Compound	Symmetry	Case	Functional	Volume [Å³ per atom]	lab value
KCu<sub>2</sub>RuBr<sub>8</sub>	P-1	-	r²SCAN+rVV10	28.1	-
CaLa<sub>3</sub>N<sub>4</sub>	Pm-3m	-	DFT-r2SCAN	17.7	-
LaAl<sub>2</sub>B<sub>28</sub>	P1	-	DFT-r2SCAN	8.2	-
Na3FeSe3	P21/c	-	DFT-r2SCAN	24.7	volume = 24.98 Å³/atom (diffraction)
PtAg<sub>8</sub>	I4/mmm	-	EAM (force field)	16.6	-
Co5PtAl6	Cmmm	-	DFT-r2SCAN	12.0	-
CdHfN<sub>2</sub>	I4<sub>1</sub>/amd	-	DFT-r2SCAN	12.7	-
Ti<sub>20</sub>S<sub>21</sub>	Pmm2	-	r²SCAN+D3	14.8	-
TaAgCu<sub>2</sub>	P4/mmm	-	DFT (LDA)	13.9	-
PtPdSi4	P4/mmm	at 15 GPa	OFR2	14.6	-
MgZrNi2	Amm2	-	SevenNet-l3i5 (machine-learned potential)	16.1	-
BeB<sub>2</sub>O<sub>4</sub>	P-1	-	DFT-r2SCAN	7.1	-
AgSi<sub>2</sub>P<sub>3</sub>	Cc	-	DFT-r2SCAN	19.4	-
WCu<sub>3</sub>	Pbcm	-	DFT-r2SCAN	12.8	-
AgCu<sub>2</sub>AsTe<sub>3</sub>S	Cm	-	DFT-PBEsol	24.9	-
Ni6AuGe2	P-3m1	-	DFT-r2SCAN	11.9	-
RbZn2BO3Cl2	R32	at 6 GPa	r²SCAN+D4	17.4	-
C7H7IN2Te	P-1	at 2 GPa	rVV10	12.0	-
AgNbMoO<sub>6</sub>	P-31c	-	DFT-r2SCAN	12.9	-
Hf4FeCu3	Pmmm	-	DFT-r2SCAN	16.5	-
C8H10N6O2	P21/c	-	r²SCAN+rVV10	9.0	-
RbKHfO<sub>2</sub>(O<sub>2</sub>)	C2/c	-	DFT-r2SCAN	17.2	-
Rb<sub>2</sub>CuAgHfTe<sub>4</sub>	C222	-	DFT-PBEsol	31.9	-
Li2Cd2PSb	R3m	-	DFT-PBEsol	21.3	-
V<sub>4</sub>O<sub>5</sub>(PO<sub>4</sub>)<sub>2</sub>	P1	-	r²SCAN+U	10.6	-
Ta<sub>8</sub>NbMo<sub>2</sub>	C2/m	-	DFT-r2SCAN	17.5	-
C<sub>7</sub>H<sub>7</sub>N<sub>3</sub>O<sub>6</sub>	P-1	-	r²SCAN+rVV10	9.3	volume = 9.99 Å³/atom (293 K, diffraction)
Nd<sub>2</sub>Zn<sub>17</sub>	R-3m	-	DFT-r2SCAN	15.9	volume = 16.47 Å³/atom (diffraction)
Ag<sub>2</sub>Cu<sub>3</sub>	C2/m	-	DFT-PBEsol	13.7	-
Pt<sub>2</sub>ZnAl<sub>2</sub>	P-3m1	at 8 GPa	DFT-HSE06	15.3	-
EuSe<sub>2</sub>	Immm	-	MACE-MPA-0 (machine-learned potential)	28.1	-
CoPt<sub>2</sub>NiSi<sub>2</sub>	R3m	-	DFT-r2SCAN	13.6	-